* P63/mmc AuSn(10-10) on P42/ncm AuI(001): r2SCAN+rVV10 (remark: this method failed a lab check: work of separation) work per unit area to separate the interface into two free surfaces 0.334 J/m^2
* orthorhombic Ta2ZnO6 in Pbcn, neutral missing tantalum atom, Wyckoff 4c, x = 0, y = 0.44, z = 0.25, tantalum-rich: r2SCAN E_form 15.5 eV
* tetragonal AuPd3Hf2 in P4mm: r2SCAN Fermi-level density of states 0.29 per eV per atom
* Ba2Sn7 in R-3m: r2SCAN formation energy per atom -0.3 eV/atom
* tetragonal ZrCdN2 in I41/amd: PET-MAD-S 1.6 (machine-learned potential) formation energy per atom -0.9 eV/atom
* CuZn (110) coating on Al2O3 (0001) (corundum structure): r2SCAN+rVV10 (remark: this method failed a lab check: a work of adhesion's change between two substrates) reversible work per unit area to separate the interface into two free surfaces 0.96 J/m^2, adhesion energy Wad (capped at twice the metal's surface energy) 0.96 J/m^2, equilibrium wetting angle θeq 114 degrees
* CaPdAsO6 in P312: r2SCAN bulk modulus 120 GPa
* trigonal GaInSiF6 in P3m1: r2SCAN Fröhlich polaron coupling constant for holes 12.8, average ħω_LO 29 meV
* orthorhombic NiMg2Na2H6 in Pnma: r2SCAN n-type DOS effective mass 0.93 m0, conduction band effective density of states Nc at room temperature 2.3e+19 per cm³, energy separation to the next conduction band 0.08 eV, hole effective mass 1.3 m0, density-of-states mass md* for holes 4.8 m0, effective valence band density of states (300 K) 2.6e+20 per cm³
* cubic PbNiHf in F-43m: r2SCAN shifted to the HSE06 gap long-wavelength limit of the optical refractive index n∞ 4.47, high-frequency dielectric constant ε∞ 20.0, real refractive index (589 nm) 4.74, direct optical absorption onset E_onset at 1 μm⁻¹ 1.52 eV, theoretical excess of the optical onset over the energy gap 1.24 eV, direct optical absorption onset E_onset at 10 μm⁻¹ 1.57 eV
* triclinic Cd2Cs2OSe2 in P-1: HSE06 unit-cell parameter a 13.48 angstrom, unit cell dimension b 4.391 angstrom, lattice parameter c 8.347 angstrom, theoretical density 5.229 g/cm3, mean nearest-neighbour (NN) spacing 2.581 angstrom, mean interatomic distance between cesium and its 2 nearest neighbouring atoms 3.134 angstrom
* tetragonal Rh2LaP2 in P4/nmm: r2SCAN Fermi-level density of states 0.51 per eV per atom
* monoclinic Al2Te5 in C2/m, mobile holes (h⁺): HSE06 + SOC peak thermoelectric power factor per relaxation time at room temperature for a thermopower magnitude of 100 μV/K or more 13 ×10¹⁰ W/(m K² s)
* triclinic AlInZnSeTe3 in P1: r2SCAN+SOC formation energy per atom -0.6 eV/atom
* coulsellite (AlMg3CaNa3F14): HSE06 theoretical minimum direct energy gap 9.34 eV, theoretical Eg (with SOC) 9.33 eV
* monoclinic Sc2GeTe4 in C2/m: HSE06 + SOC conductivity-to-relaxation-time ratio (undoped, most conductive direction, 300 K) 7.4e-06 ×10¹⁸ per Ω m s, conductivity-to-relaxation-time ratio (undoped, most conductive direction, 600 K) 0.013 ×10¹⁸ per Ω m s, conductivity-to-relaxation-time ratio (undoped, most conductive direction, 900 K) 0.20 ×10¹⁸ per Ω m s, electrical conductivity divided by relaxation time (undoped, second-best conducting axis, 300 K) 4.9e-06 ×10¹⁸ per Ω m s, electrical conductivity divided by relaxation time (undoped, second-best conducting axis, 600 K) 0.010 ×10¹⁸ per Ω m s, electrical conductivity divided by relaxation time (undoped, second-best conducting axis, 900 K) 0.19 ×10¹⁸ per Ω m s
* tetragonal BiPd6La in P4/mmm: r2SCAN minimum palladium–bismuth bond distance d_min 2.89 angstrom, NN Pd–Pd separation 2.89 angstrom, minimum lanthanum–palladium bond distance d_min 2.95 angstrom
* NaH3Se2O6 in P21/c: r2SCAN (remark: has imaginary modes) high-frequency dielectric constant ε∞ 2.79, index of refraction 1.67, birefringence magnitude 0.067, electronic zero-frequency reflectivity R(0) 0.063, electronic dipole polarizability 12.8 Å³ per formula unit, highest polar LO phonon frequency 2829 cm^-1
* orthorhombic Ga4Cu in Cmmm: r2SCAN free-carrier plasma frequency 8.18 eV, Fermi velocity vF (rms) 11.3 ×10⁵ m/s, interconnect figure of merit ρλ 8.61 ×10⁻¹⁶ Ω m², lowest free-carrier plasma energy 7.87 eV, plasma frequency along the direction where it is highest 8.43 eV, figure of merit ρλ along the optimal transport axis 8.16 ×10⁻¹⁶ Ω m²
* rhombohedral CB4Cl6O in R3m, pressurized to 1 GPa: MS-B86bl theoretical minimum vertical band gap 4.515 eV
* Ag2InGaSe4 in I-4, at 300 K: r2SCAN+rVV10 intragranular κ_lat along the a axis (grain size 100 nm) 0.50 W/(m K), intragrain lattice thermal conductivity along b for a grain size of 100 nm 0.50 W/(m K), lattice thermal conductivity along the c axis within a single 100 nm grain 0.44 W/(m K)
* monoclinic C2H6ClCuN7 in P21/c: r2SCAN+rVV10 effective mass of electrons at an angle of 22° to [101] 21 m0, electron mass parallel to the b-axis 30 m0
* monoclinic ScSb5Se3Te6 in Cm, freestanding sheet, 1 layer thick: HSE06+D3 (remark: doubtful) valence band maximum below the vacuum level 5.4 eV
* Nb4O5 in P42/nmc: r2SCAN V/N 12 Å3/atom; vs lab value: volume 11.83 Å³/atom (diffraction)
* Y3Ga4Al7 in C2/m: r2SCAN average atomic basin volume of yttrium from Bader analysis 16.4 Å3, average atomic basin volume of gallium from Bader analysis 27.4 Å3, average atomic basin volume of aluminum from Bader analysis 14.8 Å3
* tetragonal Ga16Ni3Sc4 in P4/mmm: r2SCAN Fermi-level density of states 0.26 per eV per atom
* chalcostibite CuSbS2, +1.2% (100) biaxial strain: HSE06 theoretical band gap Eg 1.5 eV; vs lab value: CuSbS2 (Pnma): band gap 1.5 eV (direct, p-type)
* tetragonal Al3Pd4La2Si in P-4m2: r2SCAN 3p-projected electron count per Al site in the occupied bands 2.0, EF-referenced center of mass of the occupied Al 3p partial DOS -2.68 eV, 3p-projected electron count per Si site in the occupied bands 2.8, EF-referenced center of mass of the occupied Si 3p partial DOS -3.05 eV
* monoclinic Al2O3 in Pm: r2SCAN + SOC energy separation of the spin-split valence bands 1 meV, conduction-electron spin splitting 0.00 meV
* orthorhombic In4Se3 (100)/tetragonal AlGaAs2 (001) [zincblende (100)] interface, coincidence cell 2: r2SCAN+rVV10 work per unit area to separate the interface into two free surfaces 0.772 J/m^2, minimum distance across the interface d_min 2.45 angstrom
* hexagonal HfTe in P63mc: PET-OMat-S (machine-learned potential) formation energy per atom -0.2 eV/atom
* monoclinic CrPdLi4O6 in C2: r2SCAN shifted to the HSE06 gap theoretical excess of the optical onset over the energy gap 0.05 eV, direct optical absorption onset E_onset at 10 μm⁻¹ 2.59 eV, direct absorption coefficient at 589 nm 0.00 per μm, η_max of an ideal 0.5 μm thick solar cell (direct transitions only) 11.3 %